Simulation summary

We ran r2SCAN+rVV10 on rhombohedral Ce₃Se₈Tl₃V [#166] and found that its energy above hull is 74 meV/atom, its cohesive energy is 4.48 eV/atom, its states at Fermi level is 0.94 per eV per atom, its unenhanced Sommerfeld coefficient is 33.1 mJ/(mol K²), its density is 6.21 g/cm³ and its formation energy with spin-orbit coupling is -1.337 eV/atom. We ran DFT (r2SCAN) on orthorhombic SbSn₃Ta₁₂ [#47] and found that its energy above hull is 0.0 meV/atom, its cohesive energy is 6.84 eV/atom, its states at Fermi level is 1.00 per eV per atom, its unenhanced Sommerfeld coefficient is 37.9 mJ/(mol K²), its density is 14.88 g/cm³ and its formation energy with spin-orbit coupling is -0.115 eV/atom. We ran PBEsol+DMFT on tetragonal Al₅Co₂Ni₂Rh [#123] and found that its electronic heat capacity coefficient γ is 13.88 mJ/(mol K²). Measurements on Pd3Sn (Pm-3m) find a linear thermal expansion coefficient of 12.8 10⁻⁶/K (293 K). We ran DFT-PBEsol on L12 Pd₃Sn [#221] (remark: doubtful: differences from other cells or methods may come from unequal k-meshes, smearings or other settings) and found that its mean linear thermal expansion coefficient at 300 K is 12.02 10⁻⁶/K, its mean Grüneisen parameter at 300 K is 2.547, its heat capacity at constant pressure at 300 K is 98.76 J/(mol K) and its entropy at 298.15 K is 151.16 J/(mol K). As measured, CdO (rock-salt) has a standard entropy of 54.8 J/(mol K) (298 K). As measured, CdO (rocksalt, Fm-3m) has a highest zone-centre phonon of 262 cm⁻¹ (infrared measurements). When wurtzite cadmium monoxide (CdO) is calculated with HSE06, harmonic, the vibrational entropy at 298 K by HSE06 is 57.0 J/(mol K), the ratio of the lowest phonon gap's upper edge to its lower (1 if there is no gap) by HSE06 is 1.66, the highest phonon at Γ without the LO shift by HSE06 is 456 cm⁻¹, the most imaginary phonon (negative, or 0 if there is none) by HSE06 is 0 cm⁻¹, the lowest optical phonon at Γ (negative if imaginary) by HSE06 is 63 cm⁻¹ and the mean phonon frequency by HSE06 is 256 cm⁻¹. We ran DFT (r2SCAN) on orthorhombic Rh₂Ti₃V [#65] and found that its energy above hull is 2 meV/atom, its cohesive energy is 5.56 eV/atom, its states at Fermi level is 0.50 per eV per atom, its unenhanced Sommerfeld coefficient is 7.08 mJ/(mol K²) and its density is 7.54 g/cm³. We ran DFT (r2SCAN) on monoclinic Ca₂InIr₂Sn₃ [#8] and found that its energy above hull is 0.0 meV/atom, its cohesive energy is 4.45 eV/atom, its states at Fermi level is 0.39 per eV per atom, its unenhanced Sommerfeld coefficient is 7.44 mJ/(mol K²), its density is 8.72 g/cm³ and its formation energy with spin-orbit coupling is -0.613 eV/atom. We ran DFT (r2SCAN) on rhombohedral CsGa₂H₈Na [#148] and found that its vibrational entropy (50 K) is 52 J/(mol K), its vibrational entropy (100 K) is 110 J/(mol K), its vibrational entropy (200 K) is 193 J/(mol K), its vibrational entropy (298 K) is 256 J/(mol K), its vibrational entropy (600 K) is 392 J/(mol K) and its vibrational entropy (1000 K) is 518 J/(mol K). We ran DFT (r2SCAN) on zircon-type lutetium vanadate (LuVO4) [#141] and found that its isochoric heat capacity (50 K) is 19.2 J/(mol K), its isochoric heat capacity (100 K) is 51.6 J/(mol K), its isochoric heat capacity (200 K) is 90.6 J/(mol K), its isochoric heat capacity (298 K) is 111.0 J/(mol K), its isochoric heat capacity (600 K) is 135.6 J/(mol K) and its isochoric heat capacity (1000 K) is 144.0 J/(mol K). We ran DFT (r2SCAN) on tetragonal HfMo₄Nb₅ [#123] and found that its energy above hull is 38 meV/atom, its cohesive energy is 6.18 eV/atom, its states at Fermi level is 0.94 per eV per atom, its unenhanced Sommerfeld coefficient is 22.3 mJ/(mol K²), its density is 9.84 g/cm³ and its formation energy with spin-orbit coupling is -0.080 eV/atom. We ran DFT (r2SCAN) on tetragonal IrMgPtSc [#99] and found that its energy above hull is 31 meV/atom, its cohesive energy is 5.62 eV/atom, its states at Fermi level is 0.20 per eV per atom, its unenhanced Sommerfeld coefficient is 1.92 mJ/(mol K²), its density is 11.81 g/cm³ and its formation energy with spin-orbit coupling is -0.959 eV/atom. When Fe2Pd4SeS3 [Cm] is calculated with PBEsol+DMFT, the electronic heat capacity coefficient γ is 15.30 mJ/(mol K²). We ran DFT (r2SCAN) on tetragonal AlIrPtZn [#99] and found that its energy above hull is 61 meV/atom, its cohesive energy is 5.24 eV/atom, its states at Fermi level is 0.19 per eV per atom, its unenhanced Sommerfeld coefficient is 1.76 mJ/(mol K²), its density is 14.44 g/cm³ and its formation energy with spin-orbit coupling is -0.742 eV/atom. We ran DFT (r2SCAN) on Sr3Mg9Ag2 [Immm] and found that its energy above hull is 92 meV/atom, its cohesive energy is 1.95 eV/atom, its states at Fermi level is 0.60 per eV per atom, its unenhanced Sommerfeld coefficient is 19.7 mJ/(mol K²) and its density is 2.98 g/cm³. When tetragonal Bi₂SrZn₂ [#139] is calculated with r2SCAN+rVV10, the energy above hull is 117 meV/atom, the cohesive energy is 2.43 eV/atom, the states at Fermi level is 0.24 per eV per atom, the unenhanced Sommerfeld coefficient is 2.80 mJ/(mol K²), the density is 7.87 g/cm³ and the formation energy with spin-orbit coupling is -0.330 eV/atom. We ran PBEsol+DMFT on monoclinic NbPt₂S₆ [#12] and found that its electronic heat capacity coefficient γ is 14.877 mJ/(mol K²). We ran r2SCAN+rVV10 on Sr3In2Bi4 [Pnnm] and found that its energy above hull is 7 meV/atom, its cohesive energy is 3.11 eV/atom, its states at Fermi level is 0.017 per eV per atom, its unenhanced Sommerfeld coefficient is 0.36 mJ/(mol K²), its density is 6.89 g/cm³ and its formation energy with spin-orbit coupling is -0.741 eV/atom. We ran DFT (r2SCAN) on tetragonal AgIr₂La₅ [#140] and found that its energy above hull is 14 meV/atom, its cohesive energy is 5.17 eV/atom, its states at Fermi level is 1.03 per eV per atom, its unenhanced Sommerfeld coefficient is 19.44 mJ/(mol K²), its density is 8.52 g/cm³ and its formation energy with spin-orbit coupling is -0.566 eV/atom. We ran DFT (r2SCAN) on tetragonal ordered Mg₀.₅Cd₀.₅O [#122] and found that its lowest optical phonon at the zone centre (negative if imaginary) is 101.9 cm⁻¹, its mean linear thermal expansion coefficient at 300 K is 3.207 10⁻⁶/K, its mean Grüneisen parameter at 300 K is 0.480, its heat capacity at constant pressure at 300 K is 39.22 J/(mol K) and its entropy at 298.15 K is 43.30 J/(mol K). We ran DFT-PBEsol on chalcopyrite silver aluminum diselenide (AgAlSe2) [#122] and found that its mean linear thermal expansion coefficient at 300 K is 3.742 10⁻⁶/K, its mean Grüneisen parameter at 300 K is 0.436, its heat capacity at constant pressure at 300 K is 92.68 J/(mol K) and its entropy at 298.15 K is 151.40 J/(mol K). When monoclinic InMg₃Pt [#12] is calculated with DFT (r2SCAN), the energy above hull is 68 meV/atom, the cohesive energy is 3.10 eV/atom, the states at Fermi level is 0.23 per eV per atom, the unenhanced Sommerfeld coefficient is 2.75 mJ/(mol K²), the density is 6.23 g/cm³ and the formation energy with spin-orbit coupling is -0.449 eV/atom. When monoclinic ordered Mg₀.₇₅Zn₀.₂₅O [#8] is calculated with DFT (r2SCAN), the isochoric heat capacity (50 K) is 3.6 J/(mol K), the isochoric heat capacity (100 K) is 12.0 J/(mol K), the isochoric heat capacity (200 K) is 27.8 J/(mol K), the isochoric heat capacity (298 K) is 37.0 J/(mol K), the isochoric heat capacity (600 K) is 46.0 J/(mol K) and the isochoric heat capacity (1000 K) is 48.4 J/(mol K). When Au₄Al with indium occupying 1 out of 4 aluminum sites is calculated with DFT (r2SCAN), the volume change on forming from the elements is -1.89 %, the heat of formation is -0.175 eV/atom and the energy above competing phases is 0.012 eV/atom. When cubic CoHfPdZn [#216] is calculated with DFT (r2SCAN), the energy above hull is 47 meV/atom, the cohesive energy is 4.62 eV/atom, the states at Fermi level is 0.33 per eV per atom, the unenhanced Sommerfeld coefficient is 3.16 mJ/(mol K²), the density is 11.35 g/cm³ and the formation energy with spin-orbit coupling is -0.459 eV/atom.